Calculations on niobium diphosphide (NbP2) in C2/m, No. 12 (ε_biax = -1% in the (001) plane) with SCAN+rVV10 yield an atomic volume of 15.7 Å³/atom. With SevenNet-l3i5 (machine-learned potential), we obtain for La2FeRhO6 in R-3, No. 148 an atomic volume of 12.5 Å³/atom. Calculations on La2GaN3 in C2/c with r2SCAN+rVV10 yield an atomic volume of 15.4 Å³/atom. With r2SCAN meta-GGA, we obtain for TbNi2Si2 in I4/mmm, No. 139 an atomic volume of 14.8 Å³/atom. In experiments on TbNi2Si2 (I4/mmm), the volume is 14.95 Å³/atom (diffraction). Calculations on MgRh6In5 in Cmmm, No. 65 with r2SCAN meta-GGA yield an atomic volume of 16.2 Å³/atom. Calculations on niobium nitride (NbN) in Fm-3m, No. 225 (under 1.5 GPa pressure) with PET-MAD-S 1.6 (machine-learned potential) yield an atomic volume of 10.7 Å³/atom. Experimentally, NbN (Fm-3m) at ambient pressure has a volume of 10.57 Å³/atom (diffraction). With HISS, we obtain for MnFe2In in P4/mmm, No. 123 (remark: doubtful: it relaxed to a cell whose proportions differ from the given one's by over 8%) an atomic volume of 16.3 Å³/atom. With r2SCAN meta-GGA, we obtain for Y5Zn3 in P4/mmm, No. 123 an atomic volume of 25.4 Å³/atom.